First-principles data

Na4GaBr5 (I4/m) / PET-OMat-S (machine-learned potential) (remark: without LO-TO splitting) / top zone-centre optical mode: 148 cm⁻¹
Cd2B2O5 (P-1) / r2SCAN meta-GGA (remark: without LO-TO splitting) / top zone-centre optical mode: 1418 cm⁻¹
Nb3VO6 (P6_322) / MACE-MPA-0 (machine-learned potential) (remark: without LO-TO splitting) / top zone-centre optical mode: 585 cm⁻¹
In2TeO6 (P321) / r²SCANh (remark: without LO-TO splitting) / top zone-centre optical mode: 791 cm⁻¹
Ta2V2NbCr7Mo4 (I-42m) / SevenNet-l3i5 (machine-learned potential) (remark: without LO-TO splitting) / top zone-centre optical mode: 283 cm⁻¹
LaLuCu2O2Se2 (P4mm), +2% biaxial strain in (100), no Poisson relaxation / DFT (PBEsol) (remark: without LO-TO splitting) / top zone-centre optical mode: 477 cm⁻¹
tetragonal MnCuAs (P4/nmm) / r2SCAN meta-GGA (remark: without LO-TO splitting) / top zone-centre optical mode: 231 cm⁻¹
Y2AgSn (Fm-3m) / DFT-LDA (remark: without LO-TO splitting) / top zone-centre optical mode: 160 cm⁻¹
BaLaPd2P2 (P-3m1) / PET-OMat-S (machine-learned potential) (remark: without LO-TO splitting) / top zone-centre optical mode: 254 cm⁻¹
TcH3C2O2Cl2 (P-1) / r²SCAN+rVV10 (remark: without LO-TO splitting) / top zone-centre optical mode: 3158 cm⁻¹
Ba3Tb2O5Cl2 (I4/mmm) / r2SCAN meta-GGA (remark: has imaginary modes; without LO-TO splitting) / top zone-centre optical mode: 686 cm⁻¹
Cs2SeI4 (I4/mmm), (001) biaxial strain, ε = -1.2% / HSE06 hybrid DFT (remark: without LO-TO splitting) / top zone-centre optical mode: 139 cm⁻¹
ScTi2N3 (P-3m1) / HSE06 hybrid DFT (remark: without LO-TO splitting) / top zone-centre optical mode: 588 cm⁻¹
SiBr4 (I-42m), at 1 GPa / vdW-DF2 (remark: without LO-TO splitting) / top zone-centre optical mode: 423 cm⁻¹
Cd4Zn2Se2Te3S (P1), (100) biaxial strain, ε = +2% / DFT (PBEsol) (remark: without LO-TO splitting) / top zone-centre optical mode: 269 cm⁻¹
SrHfO3 (Cmcm), +2% biaxial strain in the (001) plane / r2SCAN meta-GGA (remark: without LO-TO splitting) / top zone-centre optical mode: 806 cm⁻¹
AgSO4 (P-1), (010) biaxial strain, ε = +1.5% / r2SCAN meta-GGA (remark: without LO-TO splitting) / top zone-centre optical mode: 1104 cm⁻¹ [lab value: unstrained AgSO4 (beta, monoclinic CuSO4-related, P21/c): highest zone-centre phonon 1184 cm⁻¹ (powder, Raman spectroscopy)]
TiRu3 (Imm2) / PET-OMat-S (machine-learned potential) (remark: without LO-TO splitting) / top zone-centre optical mode: 220 cm⁻¹
Ba3Pt2ZrO9 (P6_3/mmc) / r2SCAN meta-GGA (remark: without LO-TO splitting) / top zone-centre optical mode: 810 cm⁻¹
NiCu2Sn2 (P-6m2), at the lattice parameters of PdCu2Sn2 / r2SCAN meta-GGA (remark: without LO-TO splitting) / top zone-centre optical mode: 194 cm⁻¹
CaF2-type FeSi2, (111) biaxial strain, ε = -0.5% / MACE-MPA-0 (machine-learned potential) (remark: without LO-TO splitting) / top zone-centre optical mode: 279 cm⁻¹
PdCu4Ni2 (P-1) / PET-OMat-S (machine-learned potential) (remark: without LO-TO splitting) / top zone-centre optical mode: 245 cm⁻¹
RbIn4I5 (I4/m), (001) biaxial strain, ε = +0.75% / HSE06 hybrid DFT (remark: without LO-TO splitting) / top zone-centre optical mode: 98 cm⁻¹
rock-salt MgSe (Fm-3m) / DFT (PBEsol) (remark: without LO-TO splitting) / top zone-centre optical mode: 190 cm⁻¹
Cs2SnH6 (P-3m1) / DFT (PBEsol) (remark: without LO-TO splitting) / top zone-centre optical mode: 1522 cm⁻¹
AlNbO4 (P2_12_12) / vdW-DF-cx (remark: without LO-TO splitting) / top zone-centre optical mode: 826 cm⁻¹
Ni(BF4)2 (C2/c) / r²SCAN+U+rVV10 (remark: without LO-TO splitting) / top zone-centre optical mode: 1262 cm⁻¹
Mg14NiAlO16 (Pmmm) / r²SCAN+U (remark: without LO-TO splitting) / top zone-centre optical mode: 720 cm⁻¹
Si2Ge3C (Imm2), at 20 GPa / DFT (PBEsol) (remark: without LO-TO splitting) / top zone-centre optical mode: 754 cm⁻¹
Ca4LaO(BO3)3 (Cm) / r2SCAN meta-GGA (remark: without LO-TO splitting) / top zone-centre optical mode: 1342 cm⁻¹
CaCu2Sn (P4/mmm) / HSE06 hybrid DFT (remark: without LO-TO splitting) / top zone-centre optical mode: 227 cm⁻¹
BeCd6SeTe6 (R3m) / PET-OMat-S+D3(BJ) (machine-learned potential) (remark: without LO-TO splitting) / top zone-centre optical mode: 486 cm⁻¹